Computed values

## Ba$_3$Sr$_2$Si$_2$N$_6$ in C2/c, No. 15
r2SCAN results
field gradient Vzz (Sr): 12.4 ×10²¹ V/m²
field gradient's asymmetry (Sr): 0.69
quadrupole coupling size (Sr): 91.2 MHz
highest NQR line (Sr): 14.6 MHz
field gradient Vzz (Si): 3.01 ×10²¹ V/m²
field gradient's asymmetry (Si): 0.54

## Nb$_3$SBr$_7$ in P3m1, No. 156
r2SCAN+rVV10 results
energy of formation: -1.20 eV per atom

## BeCo$_2$Al$_6$O$_{12}$ in R$\bar{3}$m, No. 166
r2SCAN+U results
largest atomic moment: 2.59 μB
magnetisation: 0.00 T
lead of parallel spins over the best other order: -6 meV per magnetic atom

## La$_2$AgCuO$_2$Te$_2$ in P$\bar{4}$m2, No. 115
r2SCAN results
isochoric specific heat at 298 K: 0.252 J/(g K)

## silver tetrathiophosphate in Pmn2$_1$, No. 31
HSE06 results
volume: 22.0 Å³ per atom
lab value: volume = 21.32 Å³/atom (diffraction)

## HgCdTeSe in R3m
r2SCAN+rVV10 results
elastic constant (C11): 71.2 GPa
elastic constant (C12): 38.9 GPa
elastic constant (C13): 33.9 GPa
elastic constant (C33): 72.0 GPa
elastic constant (C44): 11.3 GPa
elastic constant (C14): -6.1 GPa

## Rb$_3$TeF in Pm$\bar{3}$m, No. 221
G0W0@r2SCAN results
calculated band gap by G0W0: 4.37 eV

## Al$_2$MoO$_6$ in P4$_2$/mnm, No. 136
r2SCAN results
field gradient Vzz (Al): 0.45 ×10²¹ V/m²
field gradient's asymmetry (Al): 0.22
quadrupole coupling size (Al): 1.58 MHz
highest NQR line (Al): 0.470 MHz
field gradient Vzz (Mo): -3.99 ×10²¹ V/m²
field gradient's asymmetry (Mo): 0.92

## Y$_5$CuPb$_3$ in P6$_3$/mcm, No. 193, (10$\bar{1}$0)-oriented surface
r2SCAN+rVV10 results
surface energy: 1.11 J/m²

## α-MgPd$_3$ in I4/mmm, No. 139, (0 0 1)-oriented surface, terminated by MgPd over 2 Pd and, on the other side, terminated by 2 Pd over MgPd
r2SCAN results
mean surface energy: 1.60 J/m²
mean tensile surface stress averaged over directions: 2.0 N/m

## La2Y2O in P4/mmm
BEEF-vdW results
remark: doubtful: the cell and its end members may not have kept one structure
energy of mixing from La4O and Y4O in the Pm-3m structure: -43.99 meV/atom

## SrZrPd$_2$ in P4/mmm, No. 123
PET-OMAD-S (machine-learned potential) results
elastic constant C44: 21.26 GPa
Poisson's ratio (Hill average): 0.336
longitudinal speed of sound in a polycrystal: 3.797 km/s
transverse speed of sound in a polycrystal: 1.889 km/s
elastic Debye temperature: 227.6 K

## CrI3 in R-3
r2SCAN+U+rVV10 results
mean Bader charge (Cr): 1.24 e
mean Bader charge (I): -0.41 e

## orthorhombic PrK2I5 in Pnma
r2SCAN and r2SCAN+rVV10 results
electronic permittivity: 3.94
ionic permittivity: 3.78
refractive index: 1.98
birefringence: 0.058
reflectance below the gap: 0.109
electronic polarisability: 37.2 Å³ per formula unit

## ZnSe in Fm-3m, +3% biaxial strain in the (001) plane, other dimensions held
HSE03 results
lowest optical phonon at the zone centre (negative if imaginary): -85.42 cm⁻¹

## La2RhAg in R-3m
r2SCAN results
plasma frequency: 2.95 eV
rms Fermi velocity: 4.99 ×10⁵ m/s
resistivity times mean free path: 29.8 ×10⁻¹⁶ Ω m²
lowest plasma frequency: 2.66 eV
highest plasma frequency: 3.45 eV
resistivity times mean free path along best axis: 22.1 ×10⁻¹⁶ Ω m²